{"formula": "ordered Sr₀.₅Ca₁.₅Zn", "sg": "P4/mmm, #123", "xc": "PET-OMAD-S (machine-learned potential)", "remark": "without LO-TO splitting", "top zone-centre optical mode [cm-1]": 175}
{"formula": "In7GaBi2", "sg": "C2/c", "xc": "r2SCAN+rVV10", "E_form [eV atom⁻¹]": 0.0}
{"formula": "CaNi3ZnAl", "sg": "P2/m", "xc": "r²SCAN", "Ni–Ni nearest-neighbor distance [Å]": 2.42, "minimum nickel–aluminum bond distance d_min [Å]": 2.44, "minimum nickel–zinc bond distance d_min [Å]": 2.53, "minimum calcium–nickel bond distance d_min [Å]": 2.92}
{"formula": "cubic Dy₂O₃", "xc": "PBE0", "remark": "4f moments left out", "magnetization M [μB per atom]": 0.0}
{"formula": "C9H8ClNO3", "sg": "P-1", "case": "at 1.5 GPa", "observed": "C9H8ClNO3 (P-1) at ambient pressure: volume 10.76 Å³/atom (120 K, diffraction)", "xc": "rVV10", "mean atomic volume [Å^3/atom]": 10}
{"formula": "Mg₅HfAu₆", "sg": "Immm, #71", "xc": "r²SCAN", "intraband plasma frequency [eV]": 5.49, "√⟨v_F²⟩ [×10⁵ m/s]": 7.89, "bulk resistivity × electron mean free path [×10⁻¹⁶ Ω m²]": 13.7, "ħω_p,min [eV]": 4.62, "maximum plasma energy ħω_p [eV]": 6.30, "ρλ product along the best axis [×10⁻¹⁶ Ω m²]": 10.9}
{"formula": "Ba11Sb4Te5", "sg": "Cc", "xc": "r2SCAN+rVV10", "shear modulus [GPa]": 16, "elastic modulus [GPa]": 41}
{"formula": "CsBeUN₃", "sg": "P2₁/m, #11", "xc": "r2SCAN + spin-orbit coupling", "valence-band spin splitting [meV]": 0.00, "linear-in-k valence-band spin-splitting parameter [eV Å]": 0.00, "conduction-band spin splitting [meV]": 0.00, "spin-splitting strength α in the conduction band [eV Å]": 0.00}
{"formula": "MoAs2", "sg": "Fd-3m", "xc": "HSE06", "lowest ω_opt(Γ) (< 0 if imaginary) [cm-1]": -81.18}
{"formula": "Cs₂BiWO₄(PO₄)", "sg": "Ibca, #73", "xc": "r2SCAN shifted to the HSE06 gap", "lowest photon energy with direct absorption coefficient α_dir ≥ 1 μm⁻¹ [eV]": 5.48, "calculated optical absorption onset relative to E_g [eV]": 0.23, "lowest photon energy with direct absorption coefficient α_dir ≥ 10 μm⁻¹ [eV]": 5.72, "589 nm absorption coefficient due to k-conserving transitions [per μm]": 0.00, "theoretical maximum power conversion efficiency of a 0.5 μm thick solar cell from direct absorption [%]": 0.0}
{"formula": "YSbO4", "sg": "P-1", "xc": "r²SCAN", "stiffness matrix element C44 [GPa]": 67.1, "stiffness matrix element C55 [GPa]": 27.5, "stiffness matrix element C66 [GPa]": 101, "stiffness matrix element C14 [GPa]": -21.4, "stiffness matrix element C15 [GPa]": -14.1, "stiffness matrix element C16 [GPa]": -2.7}
{"formula": "Bi₃AsO₇", "sg": "P-1, #2", "xc": "r²SCAN", "mean atomic volume [Å^3/atom]": 14}
{"formula": "ZrCoGe (210) surface", "sg": "Pnma, #62", "xc": "r²SCAN", "E_surf [J/m^2]": 1.9}
{"formula": "V₃B₂ (110) surface", "sg": "P4/mbm, #127", "case": "top layer V, then 2 V and, on the other side, top layer B, then V₂B₂", "xc": "r²SCAN", "mean E_surf [J/m^2]": 4.08, "mean tensile surface stress averaged over in-plane directions [N/m]": 3.1}
{"formula": "Ca₄Au₅Ge₃", "sg": "Cm, #8", "xc": "r²SCAN", "partial DOS of Ca 3d states at E_F per eV and Ca atom": 0.33, "partial DOS of Au 5d states at E_F per eV and Au atom": 0.062, "partial DOS of Ge 4s states at E_F per eV and Ge atom": 0.025, "partial DOS of Ge 4p states at E_F per eV and Ge atom": 0.38}
{"formula": "Cs₂Hg₃I₈·H₂O", "sg": "Cm, #8", "xc": "r2SCAN+rVV10", "stiffness matrix element C46 [GPa]": -2.1}
{"formula": "La₂Ag", "sg": "I4/mmm, #139", "xc": "r2SCAN+D4", "average Fermi velocity [10⁵ m/s]": 2.886}
{"formula": "amorphous AsTeSe (atomic ratio As:Te:Se = 39:9:52)", "xc": "r2SCAN+rVV10", "remark": "a learned potential made the glass", "constant-volume specific heat (harmonic approximation, 500 K) [J/(g K)]": 0.300, "constant-volume specific heat (harmonic approximation, 600 K) [J/(g K)]": 0.301}
{"formula": "La₂PtBr₂", "sg": "R-3m, #166", "xc": "r2SCAN+rVV10", "calculated electronic band gap E_g with SOC included [eV]": 0.08}
{"formula": "Ni₉IrPt₂", "sg": "P4/mmm, #123", "xc": "r²SCAN", "intraband plasma frequency [eV]": 5.81, "√⟨v_F²⟩ [×10⁵ m/s]": 3.55, "bulk resistivity × electron mean free path [×10⁻¹⁶ Ω m²]": 7.30, "ħω_p,min [eV]": 5.54, "maximum plasma energy ħω_p [eV]": 5.94, "ρλ product along the best axis [×10⁻¹⁶ Ω m²]": 6.62}
{"formula": "BaSr₂LaPd", "sg": "P4/mmm, #123", "xc": "r²SCAN", "D(E_F) [per eV per atom]": 0.81}
{"formula": "Ba₂Sr₈Mg (001) surface", "sg": "C2/m, #12", "case": "8.7 Å slab", "xc": "HSE12s", "work function Φ [eV]": 2.7}
{"formula": "La₄GeP₂S", "sg": "P2/m, #10", "xc": "r2SCAN+rVV10", "interband contribution to ε_2 at 3 eV": 7.2, "interband contribution to ε_2 at 5 eV": 7.5}
{"formula": "Ca2Ag5F12", "sg": "P-1", "xc": "r²SCAN", "minimum silver–fluorine bond distance d_min [Å]": 2.08, "minimum calcium–fluorine bond distance d_min [Å]": 2.28}